Computed values

At the GGA-PBEsol level, WMoIrCu (Pmm2) shows a Hill-averaged Poisson ratio of 0.320, a longitudinal acoustic velocity (polycrystalline average) of 5.391 km s⁻¹, an aggregate shear-wave velocity V_S of 2.773 km s⁻¹ and a Debye temperature from elastic wave velocities of 382.8 K.
According to PET-OMAD-S (machine-learned potential), B1 sodium fluoride has a Hill-averaged Poisson ratio of 0.223, a longitudinal acoustic velocity (polycrystalline average) of 5.621 km s⁻¹, an aggregate shear-wave velocity V_S of 3.356 km s⁻¹ and a Debye temperature from elastic wave velocities of 475.9 K. Experiment gives it a Poisson's ratio of 0.24 (single crystal, 300 K, isotropic average of handbook single-crystal elastic constants), a longitudinal speed of sound of 5.663 km/s (NaCl structure, polycrystal, derived from elastic constants and density, VRH average), a transverse speed of sound of 3.323 km/s (NaCl structure, polycrystal, derived from elastic constants and density, VRH average) and a Debye temperature of 492 K (NaCl structure, from elastic constants, near 0 K).
At the GGA-PBEsol level, antifluorite K2PtCl6 (Fm-3m) shows a Hill-averaged Poisson ratio of 0.276, a longitudinal acoustic velocity (polycrystalline average) of 2.773 km s⁻¹, an aggregate shear-wave velocity V_S of 1.542 km s⁻¹ and a Debye temperature from elastic wave velocities of 173.8 K.
According to GGA-PBE, NaCl-type hafnium(IV) carbide has a Hill-averaged Poisson ratio of 0.193, a longitudinal acoustic velocity (polycrystalline average) of 6.217 km s⁻¹, an aggregate shear-wave velocity V_S of 3.835 km s⁻¹ and a Debye temperature from elastic wave velocities of 541.3 K. As measured, HfC (Fm-3m) has a Poisson's ratio of 0.18 (cubic) and a Debye temperature of 552 K (NaCl type, from elastic constants).
At the GGA-PBEsol level, zinc-blende boron monophosphide ((110)-plane biaxial strain: +1.5%) shows a Hill-averaged Poisson ratio of 0.117, a longitudinal acoustic velocity (polycrystalline average) of 11.13 km s⁻¹, an aggregate shear-wave velocity V_S of 7.329 km s⁻¹ and a Debye temperature from elastic wave velocities of 1048 K. Experimentally, unstrained BP (F-43m) has a Poisson's ratio of 0.19 and a Debye temperature of 985 K.
At the GGA-PBEsol level, half-Heusler LuPdSb (F-43m) shows a Hill-averaged Poisson ratio of 0.293, a longitudinal acoustic velocity (polycrystalline average) of 4.121 km s⁻¹, an aggregate shear-wave velocity V_S of 2.230 km s⁻¹ and a Debye temperature from elastic wave velocities of 263.6 K.
At the LDA level, WRu2Al (Fm-3m) shows a Hill-averaged Poisson ratio of 0.397.
According to GGA-PBE, rock-salt TiC (Fm-3m) (at 12 GPa) has a Hill-averaged Poisson ratio of 0.230, a longitudinal acoustic velocity (polycrystalline average) of 10.53 km s⁻¹, an aggregate shear-wave velocity V_S of 6.237 km s⁻¹ and a Debye temperature from elastic wave velocities of 962.6 K. In the lab, TiC (Fm-3m) at ambient pressure shows a longitudinal speed of sound of 10.12 km/s (ceramic, ultrasonic pulse-echo), a transverse speed of sound of 6.1 km/s (ceramic, 96% dense, pulse-echo ultrasonic) and a Debye temperature of 935 K (300 K). In the lab, TiC (rock salt, Fm-3m) at ambient pressure shows a Poisson's ratio of 0.182.